Task: estimate the r²SCAN result for VPd4Al in P4/mmm.
Answer: unscreened plasma energy of free electrons 4.46 eV, plasmonic quality −ε1/ε2 at 633 nm 0.53, sunlight absorbed by an opaque piece 33 %, daylight through a 10 nm film 24 % and mean interband ε2 from 800 to 2500 nm 51

Q: What does HSE06 + spin-orbit coupling give for electron carriers in BaSe2 in C2/c?
A: The Seebeck coefficient at 600 K (doping 1e+18 per cm³) is -705 μV/K, the Seebeck coefficient at 600 K (doping 1e+19 per cm³) is -507 μV/K, the Seebeck coefficient at 600 K (doping 1e+20 per cm³) is -311 μV/K and the Seebeck coefficient at 600 K (doping 1e+21 per cm³) is -112 μV/K.

Q: What does r²SCAN give for YMo6Se4S4 in P1?
A: The formation energy is -0.96 eV/atom.

Task: estimate the r²SCAN result for LaScNi2Ga2 in P-3m1.
Answer: volume 18.4 Å³/atom

Q: What does r²SCAN give for Y2Bi12PtRuO24 in P-1?
A: The formation energy is -1.51 eV/atom.

Task: estimate the GGA-PBEsol result for La2FeGe4 in Amm2.
Answer: magnetic moment 0.24 μB/atom

Task: estimate the r²SCAN result for Co2ZrAl in Fm-3m.
Answer: colour CIELAB (L*) 73, colour CIELAB (a*) 0.00, colour CIELAB (b*) -4 and colour CIELAB (C*) 4

Task: estimate the r²SCAN result for FePt5 in Amm2.
Answer: volume 15.0 Å³/atom

Q: What does r²SCAN with HSE06 band edges give for Ge vacancy in Li4GeO4 in Cmcm (in the growth that favours it most) (remark: further charges may be stable)?
A: The formation energy with Fermi level in mid gap is 4.13 eV.

Task: estimate the r²SCAN result for Cs2Zn3NpF12 in R-3m.
Answer: energy above hull 38 meV/atom, cohesive energy 4.22 eV/atom, density 4.92 g/cm³ and formation energy with spin-orbit coupling -3.079 eV/atom

Q: What does PET-OMat-S (machine-learned potential) give for TaV3Pt4Al4 in P-43m?
A: The bulk modulus is 147 GPa.

Task: estimate the r²SCAN+U result for Sr3CoNb2O9 in C2/m.
Answer: hole mass (along a) 4.2 m_e, hole mass (along b) 11 m_e and hole mass (along c) 43 m_e

Q: What does r²SCAN give for Li5GaGe2O8 in P2_1?
A: The distance to the next valence band is 0.00 eV.

Task: estimate the r²SCAN result for Fe2Ru3Al in Cmmm.
Answer: magnetic moment 0.00 μB/atom

Task: estimate the GGA-PBEsol result for Li2PdCu9 in P-3m1.
Answer: density of states within about 0.4 eV of the Fermi level 0.315 states/eV per atom, shear modulus (Hill average) 45.40 GPa, Young's modulus (Hill average) 122.1 GPa, highest zone-centre vibration of the computed cell 434.1 cm⁻¹, energy of mixing from PdCu3 and LiCu3 in the Pm-3m structure -5.940 meV/atom and Poisson's ratio (Hill average) 0.345

Q: What does r²SCAN give for SmMg2H7 in P4_12_12 (at 300 K)?
A: The lattice thermal conductivity is 2.1 W/(m K), the isotopically pure lattice thermal conductivity is 2.2 W/(m K), the lattice thermal conductivity in 100 nm grains is 1.8 W/(m K), the lattice thermal diffusivity is 1.0 mm²/s, the isochoric heat capacity is 2.04 MJ/(m³ K) and the heat capacity weighted anharmonic linewidth percent of frequency is 4.8.

Q: What does r²SCAN give for Ca2Rh2Sn in Immm?
A: The elastic constant (C44) is 20.4 GPa, the elastic constant (C55) is 34.4 GPa and the elastic constant (C66) is 38.8 GPa.

Q: What does HSE give for Mg on Ga's site next to S on P's site in zinc-blende GaP in F-43m?
A: The binding energy (positive if they attract) (Mg_Ga(-1) + S_P(+1) → Mg_Ga–S_P(0)) is 0.83 eV.

Q: What does r²SCAN give for La2MgIr3Sn4 in P-4m2?
A: The interband ε2 (0.5 eV) is 56, the interband ε2 (0.75 eV) is 45, the interband ε2 (1 eV) is 29, the interband ε2 (1.25 eV) is 23, the interband ε2 (1.5 eV) is 15 and the interband ε2 (2 eV) is 12.

Task: estimate the HSE result for NaGa2I8 in C2/m.
Answer: sizes of the largest moments within atomic spheres (I) 0.14 μB

Q: What does r²SCAN+rVV10 give for a Pm-3m NdHg(100)/F-43m ZnSe(100) stack (remark: this method failed a lab check: work of separation)?
A: The work of separation is 2.09 J/m².

Task: estimate the r²SCAN, corrected for spin-orbit coupling result for Na2Ti2Sb2O in I4/mmm.
Answer: formation energy -1.25 eV/atom

Task: estimate the r²SCAN result for hexagonal WSi2 in P6222.
Answer: volume 13.3 Å³/atom
Measurements on WSi2 (I4/mmm) find a volume of 13.48 Å³/atom (diffraction).

Q: What does r²SCAN give for Na3PtH4 in Cmcm (remark: without LO-TO splitting)?
A: The highest zone-center phonon is 2040 cm-1.